Formula & Space group & Case & experimental value & Functional & Remark & Result \\
\hline
PdO$_2$F$_2$ & P-1, No. 2 & - & - & r2SCAN+D3(BJ) & - & formation energy per atom -0.87 eV per atom \\
barite-type barium chromate & - & electrons & - & HSE06 + spin-orbit coupling & The electrons are so heavy that they may hop rather than move in bands, which the calculation assumes & (S²σ/τ)_max at T = 300 K 13 ×10¹⁰ W/(m K² s); (S²σ/τ)_max at T = 600 K 15 ×10¹⁰ W/(m K² s); (S²σ/τ)_max at T = 900 K 14 ×10¹⁰ W/(m K² s) \\
KTlTiO3 & C2/c & - & - & r2SCAN shifted to the HSE06 gap & - & long-wavelength index of refraction 2.08; high-frequency relative permittivity 4.31; index of refraction at 589 nm 2.15; Δn(λ → ∞) 0.152; birefringence (λ = 589 nm) 0.172; V$_d$ 19 \\
Ti4GeN2 & Cmcm & - & - & r2SCAN & - & minimum over directions of the phonon-limited resistivity ρ at 300 K (r2SCAN, with SOC correction if any) 27.24 micro-ohm cm; density × phonon-limited electrical resistivity at 300 K 243.4 μΩ cm g/cm³ \\
Ca$_6$TiO$_8$ & Fm-3m, No. 225 & - & - & r2SCAN & - & high-frequency relative permittivity 3.58; ε$_{ion}$ 11.7; real part of the refractive index 1.89; optical birefringence 0.000; R (below E$_g$) 0.095; electronic polarizability volume 23.0 Å³ per formula unit \\
Al2O3 & Pnnm & - & - & r2SCAN & - & Al 3p orbital occupancy per atom 0.7; occupied Al 3p band centre relative to the VBM -4.06 eV; O 2p orbital occupancy per atom 5.2; occupied O 2p band centre relative to the VBM -3.29 eV \\
Rh$_2$ZnSn & P4/mmm, No. 123 & - & - & r2SCAN & - & small-sphere absorption in water over the 400–700 nm range 17 μm²/μm³; small-sphere absorption in water over the 700–1350 nm range 6.1 μm²/μm³ \\
Li10CuAgO8 & C2/m & - & - & WC & - & computed band-gap energy 1.08 eV \\
Li(NH3)B3H8 & Cc & - & - & r2SCAN+rVV10 & - & mean on-site interatomic force constant (IFC) for Li 63 N/m; mean on-site interatomic force constant (IFC) for B 463 N/m; mean on-site interatomic force constant (IFC) for N 802 N/m; mean on-site interatomic force constant (IFC) for H 182 N/m \\
Tl4PuCl7 & C2/m & - & - & HSE06 & - & computed band-gap energy 3.64 eV \\
Ag$_2$Ta$_4$O$_{11}$ & R-3c, No. 167 & - & band gap = 3.9 eV (powder) & DD-r2SCANH with spin-orbit coupling & - & computed band-gap energy 4.56 eV \\
Mo$_5$Si$_2$As & Fmmm, No. 69 & spin-orbit: if heavy & - & r2SCAN & - & ω$_{log}$ (r2SCAN, with any SOC correction) 16.0 meV; clean-limit λ$_L$ (r2SCAN, SOC-corrected where applicable) 81 nm; coherence length ξ of the defect-free superconductor from r2SCAN, with any correction for spin-orbit interaction 13 nm; relative width of the superconducting gap distribution on the Fermi surface in r2SCAN, with any spin-orbit coupling correction 29 %; electron–phonon coupling constant times mean square phonon energy (r2SCAN, including any spin–orbit correction) 414 meV² \\
YTiSbO$_6$ & P-31c, No. 163 & - & - & r2SCAN & - & nearest-neighbour Ti–O distance 1.97 Å; nearest-neighbour Sb–O distance 1.98 Å; nearest-neighbour Y–O distance 2.31 Å \\
CsLiSnCl6 & P312 & - & - & PBEsol & - & elastic constant C$_{44}$ 6.27 GPa; Poisson's ratio ν$_H$ in the Hill approximation 0.311; polycrystalline longitudinal sound velocity 2.785 km s⁻¹; transverse sound velocity v$_t$ of the polycrystalline aggregate 1.458 km s⁻¹; Debye temperature from elastic wave velocities 153.8 K \\
LuV$_{0.5}$Rh$_{0.5}$O$_3$ & Pnma, No. 62 & random alloy & - & r2SCAN+U & - & site-averaged size of the atomic-sphere spin moment on rhodium 0.05 Bohr magnetons; site-averaged size of the atomic-sphere spin moment on vanadium 1.48 Bohr magnetons \\
Tl2Pb2Ge2O7 & P-3m1 & - & - & r2SCAN & - & Ge quadrupolar coupling magnitude 42.6 MHz; highest ν$_{NQR}$(Ge) 7.10 MHz \\
C$_2$H$_5$NaO$_6$P$_2$Zn & P2$_1$/c, No. 14 & $\mathrm{S_{O}}$ defect, Wyckoff 4e, x = 0.43, y = 0.08, z = 0.14, equilibrated with the competing phases the compound would decompose into & - & r2SCAN+rVV10 with HSE06 band edges & - & defect formation energy ΔH$_D$,q (q = +1, E$_F$ = E$_V$) 0.09 eV; defect formation energy ΔH$_D$,q (q = 0, E$_F$ = E$_V$) 0.94 eV \\
Mn2Fe2NiIrGa2 & P-4m2 & - & - & r2SCAN & - & net spin moment 0.00 μ_B/atom \\
Rb$_2$Li$_2$ThO$_4$ & C2/m, No. 12 & - & - & rMS-RPBEl & - & formation energy per atom -2.15 eV per atom \\
Rb$_2$ZrBr$_6$ & Fm-3m, No. 225 & - & - & LDA & - & computed band-gap energy 2.65 eV \\
VRh$_3$Zn$_2$ & Cmmm, No. 65 & - & - & r2SCAN & - & mean Bader atomic volume of vanadium 8.9 Å^3; mean Bader atomic volume of rhodium 16.6 Å^3; mean Bader atomic volume of zinc 10.8 Å^3 \\
YbCrO$_3$ (ytterbium chromite) & Pnma, No. 62 & (001) face, outermost layer 2 O, subsurface O & - & r2SCAN & - & Yb magnetic moment (topmost sites, within atomic spheres) 0.76 Bohr magnetons; Cr magnetic moment (topmost sites, within atomic spheres) 2.01 Bohr magnetons \\
Hf$_2$Cr$_3$Ir & P6$_3$/mmc, No. 194 & - & - & r2SCAN & - & small-sphere absorption in water over the 400–700 nm range 11 μm²/μm³; small-sphere absorption in water over the 700–1350 nm range 3.8 μm²/μm³ \\
Au4AlSn & C2/m & - & - & r2SCAN & - & Au 5d contribution to N(E$_F$) in states per eV per Au atom 0.069; Al 3p contribution to N(E$_F$) in states per eV per Al atom 0.27; Sn 5s contribution to N(E$_F$) in states per eV per Sn atom 0.089; Sn 5p contribution to N(E$_F$) in states per eV per Sn atom 0.38 \\